{"formula": "cesium tantalum chloride Cs₂TaCl₆", "sg": "Fm-3m", "case": "(111) surface, 12.3 Å film", "xc": "PBE", "work function Φ [eV]": 3.20}
{"formula": "Mn₂GeRuO₆", "sg": "R3", "case": "transition: Curie", "xc": "PBE+U linear response, Monte Carlo", "Curie temperature from linear response [K]": 258}
{"formula": "ytterbium thorium sulfide Yb₂ThS₄", "sg": "I-42d", "xc": "r²SCAN", "ρ [g/cm3]": 7.79, "ΔE vs. competing phases [meV/atom]": 50, "cohesive energy [eV atom⁻¹]": 5.46}
{"formula": "MoP (molybdenum phosphide)", "sg": "P3m1", "xc": "rev-vdW-DF2", "density of electronic states g(E) within roughly 0.4 eV on either side of the Fermi level [states/eV per atom]": 0.380}
{"formula": "SnCdSe2", "sg": "R-3m", "xc": "LDA", "E_form [eV atom⁻¹]": -0.44}
{"formula": "WSSe", "case": "P_S defect in a sheet, 1 in 12", "xc": "PBEsol", "remark": "doubtful", "substitution energy [eV]": 1.96}
{"formula": "Ni-Cd compound NiCd₂", "sg": "P4/mmm", "xc": "r²SCAN", "volume per atom [Å^3/atom]": 18.9}
{"formula": "U-Ir-In compound UIrIn", "sg": "P-62m", "xc": "r²SCAN", "ρ [g/cm3]": 14.13, "ΔE vs. competing phases [meV/atom]": -12, "cohesive energy [eV atom⁻¹]": 5.56, "total density of states (TDOS) at EF [per eV per atom]": 0.84}
{"formula": "sodium cadmium tin sulfide Na₂CdSnS₄", "sg": "P2/m", "xc": "r2SCAN+rVV10", "E_form [eV atom⁻¹]": -0.97}
{"formula": "Li5La2Ni2N4", "sg": "I4/mmm", "xc": "PBE", "E_form [eV atom⁻¹]": -0.66}
{"formula": "cesium silver technetium chloride Cs₂AgTcCl₆", "sg": "Fm-3m", "xc": "HSE06", "calculated Eg [eV]": 1.65}
{"formula": "ordered FeS₀.₅Se₀.₅", "sg": "P4mm", "case": "atomically thin sheet, 2 layers", "xc": "rev-vdW-DF2", "remark": "doubtful", "cleavage energy Ecl [J/m²]": 0.41}
{"formula": "B₆S", "sg": "R-3m", "xc": "HSE06", "calculated minimum direct band gap [eV]": 2.96}
{"formula": "TiTaNbC3", "sg": "I4mm", "xc": "PBEsol", "lowest ω_opt(Γ) (< 0 if imaginary) [cm^-1]": 165.3, "phonon-induced electrical resistivity parallel to the basal plane at room temperature [uOhm cm]": 16.53, "e-ph resistivity at room temperature (I ∥ c) [uOhm cm]": 15.24, "total EPC strength λ": 0.570, "300 K electron mean free path [nm]": 5.653}
{"formula": "lithium niobium selenide LiNbSe₂", "sg": "P31m", "xc": "r2SCAN+rVV10", "E_form [eV atom⁻¹]": -1.20}
{"formula": "BAl2As3", "sg": "P3m1", "xc": "PBEsol", "lowest ω_opt(Γ) (< 0 if imaginary) [cm^-1]": 61.53, "mean κ_lat (T = 300 K) [W/mK]": 31.15, "lattice thermal conductivity κ⊥ (normal to c) at room temperature [W/mK]": 33.66, "c-axis lattice thermal conductivity at room temperature [W/mK]": 26.13, "isotropic average of the lattice thermal conductivity tensor at room temperature in the absence of isotopic disorder [W/mK]": 31.35}
{"formula": "A-site-ordered perovskite Al₄Mn₃YO₁₂", "xc": "r2SCAN+U", "shear modulus [GPa]": 149, "modulus of elasticity in tension [GPa]": 368}
{"formula": "zinc tin bromide ZnSnBr₆", "sg": "R3", "case": "atomically thin sheet, 3 layers", "xc": "PBE+D3(BJ)", "cleavage energy Ecl [J/m²]": 0.21}
{"formula": "cesium niobium nitride CsNbN₂", "sg": "I-42d", "xc": "r²SCAN", "ΔE vs. competing phases [meV/atom]": -239}
{"formula": "TbBa₂SbO₆", "sg": "Fm-3m", "xc": "HSE06", "remark": "4f levels left out", "calculated minimum direct band gap [eV]": 5.76}
{"formula": "ZnGeN₂ (zinc germanium nitride)", "sg": "R-3m", "xc": "PBE+U", "hole eff. mass (directional harmonic avg.) [m₀]": 0.682}
{"formula": "gallium yttrium nitride GaYN₂", "sg": "P-4m2", "xc": "LAK", "me* [m₀]": 0.24}
{"formula": "ordered K₀.₂₅Na₀.₇₅F", "sg": "Pm-3m", "xc": "WC", "remark": "doubtful: it includes the strain energy of another functional's geometry", "energy relative to the composition-weighted average of NaF and KF in their Fm-3m forms [meV/atom]": 63.24}
{"formula": "Ga3AlInAsSb4", "sg": "Cm", "xc": "PBE", "remark": "doubtful: it includes the strain energy of another functional's geometry", "E_form [eV atom⁻¹]": -0.18}
{"formula": "Rb₃H₃O", "sg": "Pm", "xc": "HSE06", "calculated Eg [eV]": 4.31}
{"formula": "w-BN", "sg": "P63mc", "xc": "r²SCAN", "remark": "without LO-TO splitting", "highest phonon wavenumber at q = 0 (without LO–TO splitting) [cm^-1]": 1146, "experiment": "BN (hexagonal, P63/mmc): highest zone-centre phonon 1370 cm⁻¹ (Lorentz oscillator parameters from literature infrared data)"}
{"formula": "Ti-Cu-Co-Al compound TiCuCoAl", "sg": "P4mm", "xc": "PET-OMat-S (machine-learned potential)", "remark": "without LO-TO splitting", "highest phonon wavenumber at q = 0 (without LO–TO splitting) [cm^-1]": 309}
{"formula": "manganese tin oxide MnSnO₄", "sg": "P2/c", "xc": "r2SCAN+U", "ρ [g/cm3]": 6.28}
{"formula": "Sr2MnReO6", "sg": "P21/c", "xc": "r2SCAN+U", "E_form [eV atom⁻¹]": -2.59}
{"formula": "BiMgO₄B", "sg": "Pbcn", "xc": "r2SCAN+rVV10", "pressure coefficient of the mean refractive index [10⁻³ per GPa]": 14.07, "stress-optical constant C_max [per TPa]": 7.74, "maximum acousto-optical figure of merit n⁶p²/(ρv³) for longitudinal sound waves [10⁻¹⁵ s³/kg]": 21, "maximum n⁷p²/(ρv) for Brillouin scattering [10⁻⁹ m² s/kg]": 326.5}
{"formula": "lithium silver fluoride Li₂Ag₅F₁₂", "sg": "P-1", "xc": "r²SCAN", "ρ [g/cm3]": 5.28, "ΔE vs. competing phases [meV/atom]": 56, "cohesive energy [eV atom⁻¹]": 3.14}
{"formula": "antifluorite diberyllium boride", "xc": "PET-OMAD-S (machine-learned potential)", "longitudinal acoustic velocity (polycrystalline average) [km s⁻¹]": 12.52, "transverse elastic wave velocity in the polycrystal [km s⁻¹]": 8.161, "θD from the mean sound velocity [K]": 1338, "experiment": "longitudinal speed of sound 12 km/s (ceramic, ultrasonic velocity), transverse speed of sound 8 km/s (ceramic, contains BeO and BeB2 impurities, some porosity)"}